DFT results

compound & symmetry & system & theory & remark & result & lab value \\
\hline
Hg2ZnO3 & Cmc21 & (110) surface, ending in HgZnO over O and, on the other side, ending in O over 2 Hg & r²SCAN & - & mean surface energy 0.62 J/m²; mean tensile surface stress averaged over directions -1.4 N/m & - \\
MgSe/GaAs on In0.3125Ga0.6875As(110) & - & - & HSE06 + SOC & this method failed a lab check: barrier for electrons & electron barrier from the first layer into the second -0.760 eV & - \\
Sn3Se2S & P-3m1 & - & r2SCAN+rVV10 & metallic, and in good metals electrons carry most of the heat & bulk over shear modulus 1.73; longitudinal sound speed 4.16 km/s; transverse sound speed 2.38 km/s; mean sound speed 2.64 km/s; Debye temperature 266 K; minimum lattice thermal conductivity 0.57 W/(m K) & - \\
CsH4I3 & C2/m & - & r2SCAN+rVV10 & - & electron mass (at 20° from [101]) 0.30 m_e; electron mass (along b) 2.7 m_e & - \\
Ba$_{6}$BiCdSb & P$\bar{6}$, hexagonal & - & SevenNet-0 (machine-learned potential) & - & volume 44.8 Å³/atom & - \\
Ni$_{2}$PdPt(11$\bar{2}$0) surface & R$\bar{3}$m, rhombohedral & 6.7 Å thick film & PBEsol+DMFT & - & largest lasting moment of a d shell in the paramagnet 0.829 μB; largest instantaneous moment of a d shell 1.054 μB & - \\
C$_{4}$H$_{12}$BKO$_{12}$Sr & P1, triclinic & - & r²SCAN & - & refractive indices for light polarised (at θ = 88° from z and φ = 56° from x) 1.508; refractive indices for light polarised (at θ = 87° from z and φ = 147° from x) 1.572; refractive indices for light polarised (at θ = 4° from z and φ = −73° from x) 1.593 & - \\
LuMn$_{2}$Sn$_{2}$ & I4/mmm, tetragonal & (100)-plane biaxial strain: -4.5%, cell clamped out of plane & GGA-PBEsol & not the ground state & density of states within about 0.2 eV of the Fermi level 0.922 states/eV per atom; spin polarisation near the Fermi level 13.69 %; largest spin moment on one atom 3.025 μB; energy relative to the unstrained cell 47.90 meV/atom; mean in-plane stress, positive in tension -9.007 GPa & - \\
Mg2La2Sb2C & I4/mmm & - & GGA-PBEsol & without LO-TO splitting & highest zone-center phonon 448 cm-1 & - \\
SSeW & Pmma, orthorhombic & 2D slab, N = 2 layers & r2SCAN+D3(BJ) & - & electron effective mass 0.42 m_e & - \\
Pd$_{3}$V & I4/mmm, tetragonal & - & r²SCAN & - & states at the Fermi level 0.98 per eV per atom & - \\
MnNbSi & P4/nmm, tetragonal & - & r²SCAN & - & mean Bader charge (Nb) 0.97 e; mean Bader charge (Mn) 0.15 e; mean Bader charge (Si) -1.12 e & - \\
CuIr$_{2}$Sc$_{4}$ & R$\bar{3}$m, rhombohedral & - & r²SCAN & - & unscreened plasma energy of free electrons 4.11 eV; least unscreened plasma energy over polarisations 3.92 eV; lowest plasmon 12.44 eV; sunlight absorbed by an opaque piece 49 %; daylight through a 10 nm film 31 %; width of hyperbolic range 0.00 eV & - \\
CuLaMgSe$_{3}$ & P2$_{1}$/m, monoclinic & - & r2SCAN + SOC & The undoped crystal's own electrons and holes change the coefficient by 10 μV/K or more up to 10¹⁸ per cm³ at 900 K, and the second set's often at heavier doping and lower temperature too. Those values hang on the gap, and on giving electrons and holes the same relaxation time. r2SCAN usually makes a gap too narrow. HSE06 gives these bands a gap of 1.49 eV & undoped Seebeck coefficient with scattering by density of states (600 K) -782 μV/K; undoped Seebeck coefficient with scattering by density of states (900 K) -532 μV/K & - \\
CdZnTe (Cd content 48.6%) & F$\bar{4}$3m, cubic & random mixed crystal & HSE & - & calculated band gap 1.89 eV & - \\
TiRu4Zn2Ge & P4/mmm & - & r²SCAN & - & density of states within about 0.2 eV of the Fermi level 0.874 states/eV per atom & - \\
CrF$_{2}$FeO$_{2}$ & Pmm2, orthorhombic & - & r2SCAN+U+rVV10 & - & hole density of states mass 8.3 m_e; effective density of valence states at 300 K 6e+20 per cm³; distance to the next valence band of its spin 0.15 eV & - \\
Nb12O29 & C2/m & -1.6% biaxial strain in the (100) plane & r²SCAN & - & volume 13.8 Å³/atom & unstrained Nb12O29 (C2/m): volume 13.96 Å³/atom (diffraction) \\
Ta2Co3Zn2 & R-3m & - & r²SCAN & - & mean Bader basin volume (Ta) 14.2 Å³; mean Bader basin volume (Co) 13.5 Å³; mean Bader basin volume (Zn) 14.3 Å³ & - \\
Ac$_{3}$CmZr$_{4}$O$_{14}$ & R$\bar{3}$m, rhombohedral & - & HSE & - & calculated band gap 4.95 eV & - \\
BaCu$_{2}$ & P6/mmm, hexagonal & - & HSEsol & - & lowest optical phonon at the zone centre (negative if imaginary) 100.1 cm⁻¹ & - \\
P2$_{1}$2$_{1}$2$_{1}$ BeO$_{2}$H$_{2}$ (011)/R$\bar{3}$m Sr$_{3}$P$_{2}$O$_{8}$ (0001) stack & - & - & r2SCAN+rVV10 & - & work of separation 0.523 J/m²; shortest distance across 1.71 Å; interface dipole 0.846 eV & - \\
amorphous Y$_{0.7}$B$_{0.3}$O$_{1.09}$N$_{0.27}$ gate dielectric on 4H-SiC & - & - & r2SCAN with hybrid band edges & a learned potential made the glass; this method failed a lab check: barrier for electrons & electron barrier 0.305 eV & - \\
As$_{2}$Ba$_{2}$Cd$_{2}$O & P6$_{3}$/mmc, hexagonal & - & r2SCAN+rVV10 & - & electron mass (in the ab plane) 0.060 m_e; electron mass (along c) 0.22 m_e & - \\
Zr4CoGa12 & Im-3m & - & r²SCAN & - & colour CIELAB (L*) 78; colour CIELAB (a*) 1; colour CIELAB (b*) 0.00; colour CIELAB (C*) 1 & - \\
Fm$\bar{3}$m Li$_{2}$S (110)/F$\bar{4}$3m GaAs (110) stack & - & - & r2SCAN+rVV10 & - & work of separation 1.12 J/m²; shortest distance across 2.46 Å; interface dipole -1.35 eV & - \\
H$_{4}$N$_{4}$TiZr$_{3}$ & I4mm, tetragonal & - & HSE & - & calculated band gap 0.39 eV & - \\
DyVO4 & I41/amd & on the r2SCAN structure & DD-RSH-CAM & 4f levels left out & calculated band gap 6.09 eV & band gap 3.65 eV (powder, diffuse reflectance) \\
Au$_{2}$V & P6/mmm, hexagonal & - & GGA-PBEsol & not the ground state; doubtful & elastic Debye temperature 238.5 K & - \\
CCo$_{2}$InRu & P4/mmm, tetragonal & - & r²SCAN & - & resistivity times mean free path along worst axis 32.2 ×10⁻¹⁶ Ω m² & - \\
Fe$_{3}$MnNi$_{2}$ & P4mm, tetragonal & - & BEEF-vdW & doubtful: it includes the strain energy of another functional's geometry & formation energy 0.07 eV/atom & - \\
Ga$_{2}$Ru & Fddd, orthorhombic & Ge substitutional on Ga (GeGa), at the allowed chemical potentials that minimize its formation energy & r2SCAN with HSE06 band edges & - & formation energy with Fermi level at valence band top (charge +1) 0.19 eV; formation energy with Fermi level at valence band top (charge 0) 0.77 eV & - \\